Computed values

Sr5SbP2 (space group I4/mcm) / r2SCAN+rVV10 / modulus of rigidity: 28.1 GPa / Young's modulus: 67.6 GPa / Poisson's coefficient ν: 0.20 / crystallographic density Dx: 4.04 g/cm3 / bulk modulus B: 37.5 GPa / universal elastic anisotropy index: 0.08
Ba3Rh2In2 (space group Pbcm) / r2SCAN+rVV10 / modulus of rigidity: 14 GPa / Young's modulus: 37 GPa
IrCo4Ti (space group F-43m) / r2SCAN meta-GGA / modulus of rigidity: 96.2 GPa / Young's modulus: 253 GPa / Poisson's coefficient ν: 0.31 / crystallographic density Dx: 10.9 g/cm3 / bulk modulus B: 228 GPa / universal elastic anisotropy index: 0.02
PdTiLa2As2O2 (space group P-4m2) / r2SCAN meta-GGA / modulus of rigidity: 40.5 GPa / Young's modulus: 105 GPa / Poisson's coefficient ν: 0.30 / crystallographic density Dx: 6.65 g/cm3 / bulk modulus B: 85.1 GPa / universal elastic anisotropy index: 0.48
Ti3V2N4 (space group C2/m) / r2SCAN meta-GGA / modulus of rigidity: 164 GPa / Young's modulus: 406 GPa / Poisson's coefficient ν: 0.24 / crystallographic density Dx: 5.58 g/cm3 / bulk modulus B: 256 GPa / universal elastic anisotropy index: 0.32
SnAuNb2 (space group P4/mmm) / r2SCAN meta-GGA / modulus of rigidity: 48.3 GPa / Young's modulus: 132 GPa / Poisson's coefficient ν: 0.37 / crystallographic density Dx: 11.3 g/cm3 / bulk modulus B: 170 GPa / universal elastic anisotropy index: 11
InAg3Sr4 (space group Pmm2) / r2SCAN meta-GGA / modulus of rigidity: 12.4 GPa / Young's modulus: 32.6 GPa / Poisson's coefficient ν: 0.31 / crystallographic density Dx: 5.00 g/cm3 / bulk modulus B: 28.3 GPa / universal elastic anisotropy index: 0.98
TiPt2O6 (space group Pbcn) / r2SCAN+U / modulus of rigidity: 105 GPa / Young's modulus: 274 GPa
Ni6SiAs (space group Cmcm) / r2SCAN meta-GGA / modulus of rigidity: 83 GPa / Young's modulus: 220 GPa
β-cobalt orthosilicate / r2SCAN+U / modulus of rigidity: 83.4 GPa / Young's modulus: 218 GPa / Poisson's coefficient ν: 0.31 / crystallographic density Dx: 5.03 g/cm3 / bulk modulus B: 190 GPa / universal elastic anisotropy index: 0.07; vs measured: density = 5.044 g/cm³ (beta (modified spinel), from unit cell); Co2SiO4 (Pnma): shear modulus = 62 GPa (ultrasonic resonance); Co2SiO4 (olivine, Pnma): Poisson's ratio = 0.316 (single crystal, 298 K, Hill average of single-crystal constants, resonance); Co2SiO4 (spinel, Fd-3m): bulk modulus = 210 GPa (powder, static compression XRD)
Nb19CsSb5Te4 (space group P4mm) / r2SCAN+rVV10 / modulus of rigidity: 22 GPa / Young's modulus: 56 GPa
Zr2HfN4 (space group Cmcm) / r2SCAN meta-GGA / modulus of rigidity: 119 GPa / Young's modulus: 305 GPa / Poisson's coefficient ν: 0.29 / crystallographic density Dx: 8.14 g/cm3 / bulk modulus B: 235 GPa / universal elastic anisotropy index: 1.2